Simulation summary

- calcium platinum boride (CaPt3B) (P4mm, no. 99): SevenNet-l3i5 (machine-learned potential) c44 5.24 GPa, Poisson's ratio (Voigt–Reuss–Hill average) 0.428
- MgCo2Pd9 (I4/mmm): PET-OMat-S (machine-learned potential) c44 82.21 GPa, Poisson's ratio (Voigt–Reuss–Hill average) 0.331, polycrystalline longitudinal elastic wave velocity v_l 4.602 km s⁻¹, polycrystalline transverse sound velocity 2.311 km s⁻¹, θ_D from the mean sound velocity 314.5 K
- Co-Cu-Al compound CoCu4Al2 (I4mm, no. 107): EAM (force field) c44 57.24 GPa, Poisson's ratio (Voigt–Reuss–Hill average) 0.349, polycrystalline longitudinal elastic wave velocity v_l 4.502 km s⁻¹, polycrystalline transverse sound velocity 2.168 km s⁻¹, θ_D from the mean sound velocity 306.7 K
- Cd-Pd-Ga-Sn compound Cd3PdGa3Sn2 (P-62m, no. 189): PET-MAD-S 1.6 (machine-learned potential) c44 11.03 GPa, Poisson's ratio (Voigt–Reuss–Hill average) 0.467
- lutetium indium gallium nitride (LuInGa2N4) (I-4, no. 82): PET-MAD-S 1.6 (machine-learned potential) c44 98.61 GPa, Poisson's ratio (Voigt–Reuss–Hill average) 0.323, polycrystalline longitudinal elastic wave velocity v_l 5.661 km s⁻¹, polycrystalline transverse sound velocity 2.896 km s⁻¹, θ_D from the mean sound velocity 405.8 K
- Hf-Zr-Mn-Fe compound Hf2Zr2MnFe3 (P4/mmm, no. 123), superlattice with 4/4 periodicity: MACE-MPA-0 (machine-learned potential) c44 57.51 GPa, Poisson's ratio (Voigt–Reuss–Hill average) 0.282, polycrystalline longitudinal elastic wave velocity v_l 4.838 km s⁻¹, polycrystalline transverse sound velocity 2.667 km s⁻¹, θ_D from the mean sound velocity 352.6 K
- In-Ti-Ga compound InTiGa2 (P4/mmm, no. 123): DFT-LDA c44 35.75 GPa
- Hg3ZnTe4 (I-42m): Stillinger-Weber (force field) c44 18.89 GPa, Poisson's ratio (Voigt–Reuss–Hill average) 0.343, polycrystalline longitudinal elastic wave velocity v_l 2.944 km s⁻¹, polycrystalline transverse sound velocity 1.440 km s⁻¹, θ_D from the mean sound velocity 151.2 K
- GaBr2I (P63/mmc, no. 194): DFT (PBEsol) (remark: doubtful: it relaxed to a cell whose proportions differ from the given one's by over 8%) c44 -4.18 GPa
- cubic perovskite AgTaO3, using the KTaO3 cell parameters: r2SCAN meta-GGA c44 69.18 GPa, Poisson's ratio (Voigt–Reuss–Hill average) 0.293, polycrystalline longitudinal elastic wave velocity v_l 6.149 km s⁻¹, polycrystalline transverse sound velocity 3.327 km s⁻¹, θ_D from the mean sound velocity 473.7 K
- lanthanum gold zinc antimonide (LaAuZnSb2) (P3m1, no. 156): PET-OMat-S (machine-learned potential) c44 20.31 GPa, Poisson's ratio (Voigt–Reuss–Hill average) 0.295, polycrystalline longitudinal elastic wave velocity v_l 3.301 km s⁻¹, polycrystalline transverse sound velocity 1.781 km s⁻¹, θ_D from the mean sound velocity 193.8 K
- Ru-Al compound RuAl2 (Fm-3m, no. 225): r2SCAN meta-GGA c44 44.65 GPa, Poisson's ratio (Voigt–Reuss–Hill average) 0.352, polycrystalline longitudinal elastic wave velocity v_l 6.132 km s⁻¹, polycrystalline transverse sound velocity 2.929 km s⁻¹, θ_D from the mean sound velocity 385.8 K [observed: RuAl2 (orthorhombic TiSi2 type, Fddd): Debye temperature = 520 K (ceramic, from elastic constants, ultrasonic pulse echo)]
- Sc-Zn compound ScZn5 (P6/mmm, no. 191): MACE-MPA-0 (machine-learned potential) c44 57.32 GPa, Poisson's ratio (Voigt–Reuss–Hill average) 0.230, polycrystalline longitudinal elastic wave velocity v_l 4.821 km s⁻¹, polycrystalline transverse sound velocity 2.856 km s⁻¹, θ_D from the mean sound velocity 374.1 K
- Zr-Ti-Li-In compound ZrTiLiIn (P4mm, no. 99): MACE-MPA-0 (machine-learned potential) c44 55.37 GPa, Poisson's ratio (Voigt–Reuss–Hill average) 0.340, polycrystalline longitudinal elastic wave velocity v_l 4.162 km s⁻¹, polycrystalline transverse sound velocity 2.051 km s⁻¹, θ_D from the mean sound velocity 258.1 K
- Co-Ni-Hg compound CoNi2Hg (P4/mmm, no. 123), using the CoNi2Zn cell parameters: PET-OMat-S (machine-learned potential) c44 123.0 GPa, Poisson's ratio (Voigt–Reuss–Hill average) 0.356, polycrystalline longitudinal elastic wave velocity v_l 5.691 km s⁻¹, polycrystalline transverse sound velocity 2.689 km s⁻¹, θ_D from the mean sound velocity 399.8 K
- CsRbZnS (F-43m): DFT (PBEsol) c44 11.75 GPa, Poisson's ratio (Voigt–Reuss–Hill average) 0.294, polycrystalline longitudinal elastic wave velocity v_l 2.683 km s⁻¹, polycrystalline transverse sound velocity 1.449 km s⁻¹, θ_D from the mean sound velocity 150.8 K
- LuFeNO (P4/mmm, no. 123): HSEsol c44 69.51 GPa, largest on-site spin moment 3.537 μ_B, Poisson's ratio (Voigt–Reuss–Hill average) 0.274, polycrystalline longitudinal elastic wave velocity v_l 5.857 km s⁻¹, polycrystalline transverse sound velocity 3.266 km s⁻¹, θ_D from the mean sound velocity 475.9 K
- Ga2Al2P3N (P3m1, no. 156): DFT (PBEsol) c44 40.87 GPa, Poisson's ratio (Voigt–Reuss–Hill average) 0.296, empirical Vickers hardness estimate 6.733 GPa, polycrystalline longitudinal elastic wave velocity v_l 6.649 km s⁻¹, polycrystalline transverse sound velocity 3.581 km s⁻¹, θ_D from the mean sound velocity 454.7 K
- TaWMoRh (P4mm): PET-OMat-S (machine-learned potential) c44 84.66 GPa, Poisson's ratio (Voigt–Reuss–Hill average) 0.372, polycrystalline longitudinal elastic wave velocity v_l 4.760 km s⁻¹, polycrystalline transverse sound velocity 2.149 km s⁻¹, θ_D from the mean sound velocity 285.8 K
- silver aluminum silicide (AgAl4Si) (P4/mmm, no. 123): PET-OMat-S (machine-learned potential) c44 30.98 GPa, Poisson's ratio (Voigt–Reuss–Hill average) 0.356, polycrystalline longitudinal elastic wave velocity v_l 5.503 km s⁻¹, polycrystalline transverse sound velocity 2.605 km s⁻¹, θ_D from the mean sound velocity 330.1 K
- Al4PAs2Sb (P-4m2, no. 115): PET-OMAD-S (machine-learned potential) c44 44.99 GPa, Poisson's ratio (Voigt–Reuss–Hill average) 0.278, empirical Vickers hardness estimate 5.120 GPa, polycrystalline longitudinal elastic wave velocity v_l 5.536 km s⁻¹, polycrystalline transverse sound velocity 3.068 km s⁻¹, θ_D from the mean sound velocity 354.5 K
- Sr2MnO2Cl2 (I4/mmm, no. 139): SevenNet-l3i5 (machine-learned potential) c44 18.13 GPa, Poisson's ratio (Voigt–Reuss–Hill average) 0.296, polycrystalline longitudinal elastic wave velocity v_l 4.873 km s⁻¹, polycrystalline transverse sound velocity 2.625 km s⁻¹, θ_D from the mean sound velocity 325.1 K
- Sc-Ni-Al compound Sc2NiAl (P4/mmm, no. 123): PET-OMat-S (machine-learned potential) c44 61.16 GPa, Poisson's ratio (Voigt–Reuss–Hill average) 0.286, polycrystalline longitudinal elastic wave velocity v_l 5.955 km s⁻¹, polycrystalline transverse sound velocity 3.260 km s⁻¹, θ_D from the mean sound velocity 415.2 K
- Ti-Pt-Cu-Au compound TiPtCuAu (I-4m2, no. 119): SevenNet-l3i5 (machine-learned potential) c44 42.90 GPa, Γ-point frequency of the computational cell's topmost phonon branch 174.5 1/cm, Poisson's ratio (Voigt–Reuss–Hill average) 0.406
- Zr-Pd-Cu-Sn compound ZrPdCuSn (F-43m, no. 216): DFT (PBEsol) c44 64.67 GPa, Poisson's ratio (Voigt–Reuss–Hill average) 0.395
- barium gold germanide (BaAu2Ge) (P63/mmc, no. 194): SevenNet-l3i5 (machine-learned potential) c44 13.27 GPa, Poisson's ratio (Voigt–Reuss–Hill average) 0.386, polycrystalline longitudinal elastic wave velocity v_l 2.802 km s⁻¹, polycrystalline transverse sound velocity 1.208 km s⁻¹, θ_D from the mean sound velocity 136.1 K
- Nb-Ru-Ni-Al compound NbRuNiAl (F-43m, no. 216): DFT (PBEsol) c44 94.96 GPa, Poisson's ratio (Voigt–Reuss–Hill average) 0.422